Simulation summary

crystal, space group, system, functional, remark, result, observed
melilite-type Pr2Be2GeO7, -, -, r2SCAN, -, static k value 11.0, -
monoclinic MgZnP, No. 12, -, PBEsol, -, calculated band gap E_g 0.00 eV, -
monoclinic ZrAs2O5, No. 15, Ge atom occupying an As lattice site, "r²SCAN, against HSE06's band edges", -, donor transition level below the conduction band minimum 2.37 eV; acceptor ionisation energy (E_A − E_V) 2.04 eV; depth of the defect's deepest level from the nearer band edge 2.04 eV, -
GaAlSeS, P3m1, -2% biaxial strain in the (0001) plane, HSE06+D3(BJ), -, calculated band gap E_g 2.15 eV, -
orthorhombic RhZn3, No. 59, -, r2SCAN, -, hyperbolic window width 0.00 eV; average interband ε₂ between 800 and 2500 nm 32, -
hexagonal TmCuGe, No. 194, -, HSE06, -, intrinsic Seebeck coefficient at 300 K -11 μV K⁻¹; intrinsic Seebeck coefficient at 600 K -21 μV K⁻¹; intrinsic Seebeck coefficient at 900 K -28 μV K⁻¹, -
monoclinic Ba6Ge2NF, No. 14, -, r²SCAN with spin–orbit coupling, "The undoped crystal's own electrons and holes change the coefficient by 10 μV/K or more up to 10¹⁸ per cm³ at 600 K and up to 10¹⁹ at 900 K, and the second set's often at heavier doping and lower temperature too. Those values hang on the gap, and on giving electrons and holes the same relaxation time. r2SCAN usually makes a gap too narrow. HSE06 gives these bands a gap of 0.78 eV", electrical conductivity per relaxation time σ/τ of the undoped material in its most conductive direction at 300 K 2.5e-05 ×10¹⁸ per Ω m s; electrical conductivity per relaxation time σ/τ of the undoped material in its most conductive direction at 600 K 0.025 ×10¹⁸ per Ω m s; electrical conductivity per relaxation time σ/τ of the undoped material in its most conductive direction at 900 K 0.29 ×10¹⁸ per Ω m s; intrinsic conductivity per relaxation time σ/τ at 300 K along the second most conductive axis 1.7e-05 ×10¹⁸ per Ω m s; intrinsic conductivity per relaxation time σ/τ at 600 K along the second most conductive axis 0.020 ×10¹⁸ per Ω m s; intrinsic conductivity per relaxation time σ/τ at 900 K along the second most conductive axis 0.27 ×10¹⁸ per Ω m s, -
33R-silicon carbide, -, "ε_biax = +3% in the (0001) plane, all other strains zero", DD-RSH-CAM, doubtful: the result may have an error that comes from the set-up or the analysis, "calculated direct gap E_g,dir 5.243 eV", "unstrained SiC (3C, F-43m): smallest direct gap = 6.0 eV (298 K)"
tetragonal Zr2CrNi9, No. 123, -, r²SCAN with spin–orbit coupling, -, spin magnetization 0.20 T, -
monoclinic Y6Ge2SbSe3, No. 12, -, r²SCAN+rVV10, -, imaginary dielectric function ε_2 (interband only) at 3 eV 8.8; imaginary dielectric function ε_2 (interband only) at 5 eV 8.1, -
tetragonal LaMg2InGe, No. 107, -, r2SCAN, -, unscreened plasma energy of the conduction electrons 3.57 eV; lowest unscreened intraband plasma energy over electric-field directions 3.32 eV; lowest plasmon energy ħω_pl 12.51 eV; α_s (opaque sample) 44 %; luminous transmittance T_lum for a 10 nm thin film 25 %; hyperbolic window width 0.00 eV, -
hexagonal LaYH2I4, No. 187, -, r2SCAN, -, r2SCAN band gap before spin-orbit correction 2.97 eV, -
tetragonal Ti3In, No. 123, -, HSE06, -, electronic DOS in a window of about ±0.2 eV centered on the Fermi energy 0.693 states/eV per atom; average Fermi velocity 4.149 10⁵ m/s, -
monoclinic Na2NpO3, No. 12, -, r²SCAN+U, -, average Bader charge of Na 0.87 e; average Bader charge of Np 2.40 e; average Bader charge of O -1.38 e, -
orthorhombic Ba2LaCu2CoO7, No. 47, -, r²SCAN+U, -, volume per atom 13.9 Å³/atom, -
α-cerium disulfide, -, -, r2SCAN, -, calculated band gap E_g 0.00 eV, -
tetragonal ScRuMoO6, No. 113, -, r2SCAN, -, crystallographic density D_x 5.57 g/cm³; formation energy ΔE_cp relative to the most competing phases 67 meV/atom; cohesive energy E_c 5.93 eV per atom; total density of states (TDOS) at E_F 0.22 per eV per atom, -
orthorhombic Ca5Ga6O14, No. 36, "H interstitial, in the growth regime where the defect forms most readily", r²SCAN with HSE06 band edges, -, formation energy at the VBM for charge state +1 -2.45 eV; formation energy at the VBM for charge state -1 5.64 eV, -
orthorhombic NaAg2Cl5, No. 63, -, r²SCAN+rVV10, -, hull distance 52 meV/atom; cohesive energy E_c 2.67 eV per atom; crystallographic density D_x 3.44 g/cm³, -
monoclinic TaWSi4, No. 12, -, r2SCAN, -, "CIELAB lightness 75; CIELAB red-green coordinate a* -5; CIELAB b* (+ yellow, − blue) 0.00; chroma (C*_ab) 5", -
monoclinic PbLuF5, No. 15, -, r2SCAN, -, effective mass m_n* for electrons 19° away from the c axis 0.62 mₑ; m_e* (19° from a*) 0.80 mₑ; electron effective mass m_e* along the b direction 1.0 mₑ, -
triclinic C13H8BrClFNO, No. 2, -, r²SCAN+rVV10, -, n(N 2p) per atom summed over filled states 3.5; VBM-referenced center of mass of the occupied N 2p partial DOS -4.27 eV; n(Br 4p) per atom summed over filled states 5.0; VBM-referenced center of mass of the occupied Br 4p partial DOS -2.66 eV; n(Cl 3p) per atom summed over filled states 5.1; VBM-referenced center of mass of the occupied Cl 3p partial DOS -3.50 eV, -
tetragonal Cs2SrMgBi2, No. 115, -, r2SCAN, -, lowest zone-center optical phonon frequency (negative if imaginary) 38.01 cm^-1, -
CuBiO2, P63/mmc, -, PBEsol, -, bulk modulus K 107 GPa, -
monoclinic Be2Ge2AsP3, No. 5, -, r²SCAN with spin–orbit coupling, -, split-off energy Δ_so 0.14 eV; SOC-induced valence-band spin splitting 3 meV; spin-splitting parameter α of the valence band 0.26 eV Å; spin-splitting energy ΔE (CB) 5 meV, -
orthorhombic TaCrMn, No. 74, -, r2SCAN, -, electric field gradient V_zz at Ta -3.27 ×10²¹ V/m²; asymmetry parameter η of the Ta EFG tensor 0.10; magnitude of C_Q(Ta) 251 MHz; highest zero-field quadrupole resonance frequency of the Ta nuclei 53.7 MHz; electric field gradient V_zz at Cr -1.28 ×10²¹ V/m²; asymmetry parameter η of the Cr EFG tensor 0.64, -
hexagonal WRu3, No. 187, -, r2SCAN, -, electron–phonon coupling constant λ 0.82; share of the total EPC constant due to the three lowest-frequency phonon branches 38 %; critical temperature for superconductivity 8.0 K; T_c^aniso 8.2 K; McMillan T_c 8.3 K; critical temperature T_c estimated with the Allen–Dynes equation 8.6 K, -
triclinic Ca4Mg3FeSi8O24, No. 1, -, PBEsol+DMFT at 600 K, -, magnetic-ion PDOS normalized to the total DOS at the poorer DMFT gap edge (0 when the gap is absent or determined by a wide band) 24 %, -
cubic ZnCr2Se4, No. 227, -, PBE0, -, calculated minimum direct energy gap 2.01 eV, "band gap = 1.28 eV (cubic normal spinel, single crystal, 300 K, optical)"
YHfIr2, P4/mmm, -, r2SCAN, -, volume per atom 18.6 Å³/atom, -
trigonal Hf2Sn3S4Se6, No. 156, ε_biax = +0.75% in the (0001) plane, r²SCAN+rVV10, -, calculated band gap E_g 0.80 eV, -
tetragonal Mg2PdAl, No. 123, -, HSE06, -, calculated band gap E_g 0.00 eV, -